First-principles data

compound; space group; case; functional; result; experiment
NaSbSe2; R-3m, #166; -; r2SCAN+rVV10; "maximum eigenvalue of the hole effective-mass tensor 1.76 mₑ; energy separation between the highest and second-highest valence bands at the VBM k-point 1.24 eV; minimum energy separation to the next conduction band for states near the CBM 1.12 eV; smallest energy separation to the next band among states near the valence band maximum 1.02 eV; largest effective mass of either carrier type along any direction 1.76 mₑ"; -
Ag2CuIn; I-4m2, #119; on the lattice of Ag2CuAl; GGA-PBEsol; "average nearest-neighbor distance 2.705 angstrom; mean In-site bond distance (CN = 12) 2.758 angstrom"; -
CdO; Fm-3m; +1.5% biaxial strain in the (111) plane; r2SCAN meta-GGA; min. optical phonon freq. at Γ (imag. as negative) 245.3 1/cm; -
hexagonal hafnium diboride; -; -; GGA-PBE; mean atomic volume 10.0 Å^3/atom; volume = 9.90 Å³/atom (diffraction)
Mg2TcO4; Imm2, #44; -; r2SCAN meta-GGA; mean atomic volume 10.9 Å^3/atom; -
AlB2N3; Cmc21, #36; -; r2SCAN+D3(BJ); mean atomic volume 7.1 Å^3/atom; -
In3NAsSb(11-20) surface; P3m1, #156; 4.2 Å film; GGA-PBE; "average nearest-neighbor distance 2.408 angstrom; film thickness measured between the outermost atomic centers 3.257 angstrom; shortest interatomic distance 2.108 angstrom"; -
Al3NAs2; I-4m2, #119; -; GGA-PBEsol; "arithmetic mean of the Voigt and Reuss shear moduli 46.53 GPa; aggregate Young's modulus Y (VRH) 120.0 GPa; elastic stiffness coefficient c11 179.3 GPa; elastic stiffness coefficient c12 56.29 GPa; elastic stiffness coefficient c13 72.81 GPa"; -
monoclinic Cu2SiS3; Cc, #9; -; the RPA on the volume (on PBEsol's orbitals); volume in the random-phase approximation 17.55 Å^3/atom; -
Nb10O23I4; Cmm2, #35; -; r2SCAN+rVV10; mean atomic volume 16.3 Å^3/atom; -
RuIrCuAg; P4mm, #99; -; PET-OMat-S (machine-learned potential); K_0 172 GPa; -
stibiocolumbite (NbSbO4); -; -; r2SCAN meta-GGA; computed lowest direct bandgap 3.09 eV; band gap = 3.1 eV (powder, diffuse reflectance)